Calculated properties

Q: What does r2SCAN give for ErGeMn (space group Pnma, #62) (remark: 4f moments left out)?
A: The largest atomic moment is 3.74 μB, the magnetisation is 0.00 T, the size of the spin polarisation at Fermi level is 0.00 % and the lead of parallel spins over the best other order is -77 meV per magnetic atom.
In experiments on it, the ordered moment is 7.51 μB (for Er, 2 K).